Simulation summary

BEEF-vdW run on silver tin antimonide AgSn₂Sb [P4/mmm] finished: energy of formation = 0.15 eV per atom
r2SCAN meta-GGA run on FeB-type MnB [Pnma] finished: volume = 8.3 Å³ per atom [experiment: volume = 8.58 Å³/atom (diffraction)]
HSE06 hybrid DFT run on lanthanum cobalt ruthenium oxide La₂CoRuO₈ [P-1] finished: calculated least direct gap = 1.17 eV
r2SCAN meta-GGA run on cesium lead cadmium fluoride Cs₂PbCdF₆ [Fm-3m] finished: energy above hull = 1 meV/atom, cohesive energy = 3.77 eV/atom, density = 5.78 g/cm³, formation energy with spin-orbit coupling = -2.680 eV/atom
r2SCAN meta-GGA run on La₃MgIn₂ intermetallic [P-3m1] finished: colour CIELAB (L*) = 81, colour CIELAB (a*) = -2, colour CIELAB (b*) = 0.00, colour CIELAB (C*) = 2
r²SCAN with HSE06 band edges run on SnCdCu₂Se₂S₂ [Fmm2], point defect Al_Sn, under the most favorable growth conditions for the defect finished: formation energy with Fermi level in mid gap = 0.64 eV
r²SCAN+rVV10 shifted to the HSE06 gap run on KTbTe4 [P4/nbm] (remark: 4f levels left out) finished: calculated onset above band gap = 1.22 eV, onset of direct absorption at 10 per μm = 1.99 eV, direct absorption at 589 nm = 14 per μm, efficiency of an ideal solar cell 0.5 μm thick by direct absorption = 5.9 %
r²SCAN+D3(BJ) run on silicon(IV) fluoride [C2/c], constrained to the GeF₄ lattice finished: mean electron mass = 0.63 electron masses
r2SCAN meta-GGA run on β-gallium oxide hydroxide, (001)-oriented surface (remark: may be polar) finished: surface energy = 0.94 J/m²
r2SCAN meta-GGA run on ScNb₂Pd₉ intermetallic [P4/mmm] finished: resistivity times mean free path along worst axis = 40.6 ×10⁻¹⁶ Ω m², spin polarisation of current = 35 %
r²SCAN+rVV10 run on C₂H₆MnO₆P₂ [P-1], at T = 300 K finished: lattice thermal conductivity = 2.1 W/(m K), isotopically pure lattice thermal conductivity = 2.1 W/(m K), lattice thermal conductivity in 100 nm grains = 1.8 W/(m K), lattice thermal diffusivity = 1.0 mm²/s, isochoric heat capacity = 2.08 MJ/(m³ K), heat capacity weighted anharmonic linewidth percent of frequency = 4.8
r2SCAN meta-GGA run on Si5Ge3C2 [Cm], at 6 GPa finished: volume = 15.7 Å³ per atom
r²SCAN+rVV10 with HSE06 band edges run on Sr₃P₂O₈(01-12) on a Te(10-10) substrate finished: valence offset (film less substrate) = -2.87 eV, conduction offset (film less substrate) = 4.25 eV
r²SCAN, for the best-conducting or the mean polarisation run on LiIr₂Al₄ intermetallic [R-3m] (remark: above a zero of ε1 at 4.72 eV that is too damped to count) finished: energy of the lowest plasmon for the best-conducting or the mean polarisation = 20.00 eV
r2SCAN meta-GGA run on Y2IrO6 [P21/c], at 600 K finished: median free path (heat carriers) = 14 nm, median speed (heat carriers) = 2.4 km/s, median lifetime (heat carriers) = 4.9 ps
r2SCAN meta-GGA run on CrIr₂Pd intermetallic [R-3m] finished: mean Bader charge (Cr) = 0.91 e, mean Bader charge (Ir) = -0.45 e, mean Bader charge (Pd) = -0.01 e
r2SCAN meta-GGA run on CuDyOSe [P4/nmm] finished: mean longitudinal polar phonon = 34 meV
r²SCAN+rVV10 run on LiNa₂IBr₆ [P1] finished: field gradient Vzz (Li) = -0.21 ×10²¹ V/m², field gradient's asymmetry (Li) = 0.30, quadrupole coupling size (Li) = 0.203 MHz, highest NQR line (Li) = 0.103 MHz, field gradient Vzz (I) = -156 ×10²¹ V/m², field gradient's asymmetry (I) = 0.11
optB86b-vdW run on alpha-gallium(III) arsenate finished: isotropic shear modulus = 21.4 GPa, isotropic Young's modulus = 53.9 GPa, isotropic Poisson's ratio = 0.259, elastic constant C11 = 53.6 GPa, elastic constant C12 = 22.4 GPa, elastic constant C13 = 24.4 GPa [experiment: C11 = 59.32 GPa (single crystal, Brillouin spectroscopy), C12 = 21.1 GPa (single crystal, Brillouin spectroscopy)]
r2SCAN meta-GGA run on LaCO [C2/m] finished: r2SCAN gap without the coupling = 3.39 eV
r²SCAN+rVV10 run on PdK₄As₂S₈ [P-1] finished: energy of formation = -0.84 eV per atom
r2SCAN meta-GGA run on lanthanum palladium phosphide LaPd₈P₂ [C2/m] finished: electrons per atom (filled shells, P 3p) = 3.4, band centre from the Fermi level (filled shells, P 3p) = -5.09 eV
r2SCAN meta-GGA run on Y₂RhGa₃ intermetallic [Cm] finished: electrons per atom (filled shells, Y 4d) = 2.0, band centre from the Fermi level (filled shells, Y 4d) = -2.39 eV, electrons per atom (filled shells, Rh 4d) = 8.4, band centre from the Fermi level (filled shells, Rh 4d) = -2.39 eV, electrons per atom (filled shells, Ga 4s) = 1.1, band centre from the Fermi level (filled shells, Ga 4s) = -6.75 eV
r²SCAN with HSE06 band edges run on CdCu₂GeSe₃S [Cm], point defect Sb_Ge finished: transition level above valence band (+1/0) = 0.77 eV, transition level below conduction band (+1/0) = 0.25 eV
r2SCAN meta-GGA run on magnesium rhodium boride Mg₈Rh₄B [Fd-3m] finished: field gradient Vzz (Rh) = -2.45 ×10²¹ V/m², field gradient's asymmetry (Rh) = 0.00, field gradient Vzz (B) = 0.00 ×10²¹ V/m²
r²SCAN+rVV10 run on Mg3In4Bi5 [C2/m] finished: states at the Fermi level per eV per atom of its element (In 5s) = 0.15, states at the Fermi level per eV per atom of its element (In 5p) = 0.28, states at the Fermi level per eV per atom of its element (Bi 6s) = 0.025, states at the Fermi level per eV per atom of its element (Bi 6p) = 0.38
r2SCAN meta-GGA run on Zr₆CuAl₂ intermetallic [P-62m] finished: quadrupole coupling size (Al) = 11.3 MHz, highest NQR line (Al) = 3.38 MHz
r2SCAN meta-GGA run on manganese palladium oxide MnPd₃O₈ [R-3m] finished: mean on site force constant (Mn) = 416 N/m, mean on site force constant (Pd) = 596 N/m, mean on site force constant (O) = 243 N/m
r²SCAN shifted to the HSE06 gap run on ytterbium orthoborate [R-3c] finished: refractive index at 589 nm (across c) = 1.77, refractive index at 589 nm (along c) = 1.70 [experiment: YbBO3 (phase not stated): refractive index = 1.822 (at 589 nm, greatest principal value)]
r²SCAN+U run on calcium bismuth manganese oxide Ca₂BiMnO₆ [Cmc2₁] finished: effective density of valence states at 300 K = 2.4e+20 per cm³, distance to the next valence band of its spin = 0.00 eV, distance to the valence top of the other spin = 0.34 eV
r2SCAN meta-GGA run on barium calcium chromium nitride Ba₂CaCrN₄ [Pmmn] finished: gap slope with pressure = 7.1 meV/GPa, calculated gap slope with log volume = -0.55 eV, calculated least direct gap slope with log volume = -0.70 eV, hydrostatic bulk modulus = 77.8 GPa
r2SCAN meta-GGA run on A15 AuV₃, (100)-oriented surface, top layer half a layer of V, then V₂Au finished: outer atoms move out from slab middle (V) = -0.09 Å